Computed values

DFT-r2SCAN predicts that ScNi4Ga8 (space group No. 139) has a resistivity times mean free path along worst axis of 15.9 ×10⁻¹⁶ Ω m². r2SCAN+rVV10 gives BaGeO2(SO4) (space group No. 4) a density of 4.59 g/cm³, an energy above competing phases of 80 meV/atom and a cohesive energy of 5.17 eV/atom. DFT-HSE06 predicts that SrMgSbF (space group No. 129) has a calculated band gap of 1.68 eV. DFT-r2SCAN predicts that NbRh2Au (space group No. 123) has an interband ε2 (3 eV) of 32 and an interband ε2 (5 eV) of 6.7. Experimentally, CsSCN (Pnma) has a volume of 26.31 Å³/atom (diffraction). r2SCAN+rVV10 gives CsSCN (space group No. 62) a volume of 25.4 Å³ per atom. DFT-HSE06 gives Mg2InSc3Cu6 (space group Immm) a formation energy of -0.27 eV per atom. DFT-r2SCAN gives HgGa4As4S (space group R3m) a lattice constant a of 4.025 Å, a lattice constant c of 49.86 Å, a density of 5.779 g/cm³ and a mean distance to the nearest neighbour of 2.431 Å. DFT-r2SCAN predicts that Cr2GeS4 (space group No. 227) has a field gradient's asymmetry (S) of 0.00, a quadrupole coupling size (S) of 11.5 MHz and a highest NQR line (S) of 5.75 MHz. DFT-r2SCAN predicts that CaPdTe (space group No. 194) has an elastic constant (C11) of 130 GPa, an elastic constant (C12) of 94.4 GPa, an elastic constant (C13) of 28.3 GPa, an elastic constant (C33) of 71.7 GPa and an elastic constant (C44) of 19.2 GPa. HISS predicts that Cd3S2Se (space group No. 186) has a calculated smallest direct gap of 2.172 eV. DFT-r2SCAN predicts that ZrAuAl (space group No. 186) (fixed ZrAuGa cell) (remark: doubtful) has a resistivity from phonons at 300 K (in the basal plane) of 39.83 μΩ cm, a resistivity from phonons at 300 K (along c) of 90.79 μΩ cm, an electron-phonon coupling constant λ of 0.235 and an electrons' mean free path at 300 K of 17.90 nm. r2SCAN+rVV10 predicts that Ca2SnBr6 (space group No. 162) (for T = 300 K) has a lattice thermal conductivity (a) of 1.2 W/(m K), a lattice thermal conductivity (b) of 1.2 W/(m K) and a lattice thermal conductivity (c) of 0.40 W/(m K).